## Zn₂Au₄Ba in I4/mmm
r²SCAN results
volume: 20.1 Å³/atom

## CrP₂O₇ in P2₁
HSE results
electronic permittivity: 3.63
refractive index: 1.90
birefringence: 0.252
reflectance below the gap: 0.097
electronic polarisability: 13.8 Å³ per formula unit

## zirconium silicon sulfide in P4/nmm
PBE0 results
elastic constant C33: 246 GPa
elastic constant C44: 95.4 GPa
elastic constant C66: 128 GPa

## RuBi₂AgO₆ in R3
r²SCAN results
field gradient Vzz (Ag): 12.9 ×10²¹ V/m²
field gradient's asymmetry (Ag): 0.20
field gradient Vzz (Ru): 1.95 ×10²¹ V/m²
field gradient's asymmetry (Ru): 0.15
quadrupole coupling size (Ru): 21.7 MHz
highest NQR line (Ru): 6.49 MHz

## YbBi2O4I in P4/mmm, at 300 K
r²SCAN results
median speed (heat carriers along the worst direction): 1.4 km/s
median lifetime (heat carriers along the worst direction): 43 ps

## GaAuSe₂ in P4̄m2
PBEsol+D3(BJ) results
lowest optical phonon at the zone centre (negative if imaginary): -31.00 cm⁻¹

## GaCo₆B₂ in Immm
r²SCAN results
states at the Fermi level per eV per atom of its element (Co 3d): 0.95
states at the Fermi level per eV per atom of its element (Ga 4s): 0.022
states at the Fermi level per eV per atom of its element (Ga 4p): 0.19
states at the Fermi level per eV per atom of its element (B 2p): 0.19

## SnPdS in Pca2₁, p-type transport
HSE06 with spin–orbit coupling results
highest power factor over relaxation time (300 K): 20 ×10¹⁰ W/(m K² s)
highest power factor over relaxation time (600 K): 45 ×10¹⁰ W/(m K² s)
highest power factor over relaxation time (900 K): 64 ×10¹⁰ W/(m K² s)

## KH4C2PO6 in P21
HSE results
calculated least direct gap: 7.14 eV
calculated band gap with spin-orbit coupling: 7.08 eV

## PtTi₄C₂ in Cmcm
r²SCAN results
resistivity times mean free path along worst axis: 38.7 ×10⁻¹⁶ Ω m²

## CuInSi2P4 in I-42m, (001) surface
r²SCAN+rVV10 results
surface energy: 1.03 J/m2

## Al₃MgAs₃Te in Pmn2₁
r²SCAN results
volume: 25.4 Å³/atom

## Rb₂Fe₂O₉As₂ in Pnma
HSE results
sizes of the largest moments within atomic spheres (Fe): 3.99 μB
sizes of the largest moments within atomic spheres (O): 0.14 μB

## GaAlO3 in Pna21
r²SCAN results
volume: 9.6 Å³/atom

## SnZrS₃ in Pnma, Zr self-interstitial (Zrᵢ)
r²SCAN+rVV10 with HSE06 band edges results
remark: further charges may be stable
unpaired electrons (charge +4): 0.00
unpaired electrons (charge +3): 1
unpaired electrons (charge +1): 1

## Cd3PBrI2 in Pm
r²SCAN results
calculated band gap: 1.72 eV

## CdTl₂K₂Cl₆ in C2/m
r²SCAN+rVV10 results
mean Bader basin volume (K): 21.0 Å³
mean Bader basin volume (Tl): 32.7 Å³
mean Bader basin volume (Cd): 16.1 Å³
mean Bader basin volume (Cl): 33.2 Å³

## CuTaO3 in C2/m
r²SCAN results
shear modulus: 31.6 GPa
Young's modulus: 81.2 GPa
Poisson ratio: 0.28
density: 7.07 g/cm³
hydrostatic bulk modulus: 43.9 GPa
universal anisotropy index: 3.3

## Bi₂Au₅Sb₂ in C2/m
r²SCAN+rVV10 results
interband ε2 (3 eV): 11
interband ε2 (5 eV): 5.5

## SiAs in R3m
HSE06+D3 results
calculated least direct gap: 2.03 eV
calculated band gap with spin-orbit coupling: 0.37 eV
density: 4.00 g/cm³
energy above competing phases: 22 meV/atom
measured: SiAs (C2/m): band gap 1.45 eV (powder, diffuse reflectance), density 3.76 g/cm³

## wurtzite zinc monosulfide in P6₃mc
PBE+D3 results
formation energy: -0.82 eV/atom
measured: ZnS (phase not stated): formation enthalpy -205.98 kJ/mol, or -1.0674 eV/atom (298.15 K)

## La₂SiO₅(010) with a Mo(100) overlayer
r²SCAN+rVV10 results
remark: this method failed a lab check: work of separation
work of separation: 1.40 J/m²

## film of ZnSe(110) on MgMoN₂(101̄2)
r²SCAN+rVV10 with HSE06 band edges results
valence offset (film less substrate): -1.51 eV
conduction offset (film less substrate): -0.45 eV

## InZnRhNi in F4̄3m
r²SCAN results
formation energy: -0.31 eV/atom

## ZnLaSi(112̄0) surface in P6₃/mmc, d_slab = 6.3 Å
HSE results
remark: doubtful: it includes the strain energy of another functional's geometry
surface energy: 1.33 J/m2

## NiBi₂O₆ in Pnnm, temperature: 600 K
r²SCAN+U results
cubic forces at classical thermal displacements percent of harmonic: 22
four phonon percent of heat carrying phonons scattering: 8
tunnelling percent of conductivity: 4

## AuPtY₂ in Amm2
r²SCAN results
interband ε2 (0.5 eV): 54
interband ε2 (0.75 eV): 58
interband ε2 (1 eV): 37
interband ε2 (1.25 eV): 28
interband ε2 (1.5 eV): 15
interband ε2 (2 eV): 9.8

## SnLa₂O₅ in Pnma, p-type transport
r²SCAN with spin–orbit coupling results
remark: The holes are so heavy that they may hop rather than move in bands, which the calculation assumes
Seebeck coefficient at 900 K (doping 1e+18 per cm³): 850 μV/K
Seebeck coefficient at 900 K (doping 1e+19 per cm³): 652 μV/K
Seebeck coefficient at 900 K (doping 1e+20 per cm³): 454 μV/K
Seebeck coefficient at 900 K (doping 1e+21 per cm³): 256 μV/K

## InAu₄Mg in Cmmm
r²SCAN results
colour CIELAB (L*): 88
colour CIELAB (a*): 5
colour CIELAB (b*): 8
colour CIELAB (C*): 9

## cubic Laves phase Ni₂Hf
r²SCAN results
states at the Fermi level: 0.57 per eV per atom

## InBiNa₂Te₄ in P2/m
r²SCAN+rVV10 shifted to the HSE06 gap results
calculated onset above band gap: 1.02 eV
onset of direct absorption at 10 per μm: 1.89 eV
direct absorption at 589 nm: 34 per μm
efficiency of an ideal solar cell 0.5 μm thick by direct absorption: 7.5 %

## GaPt₂Sr in R3̄m
r²SCAN results
interband ε2 (0.5 eV): 70
interband ε2 (0.75 eV): 44
interband ε2 (1 eV): 38
interband ε2 (1.25 eV): 32
interband ε2 (1.5 eV): 22
interband ε2 (2 eV): 13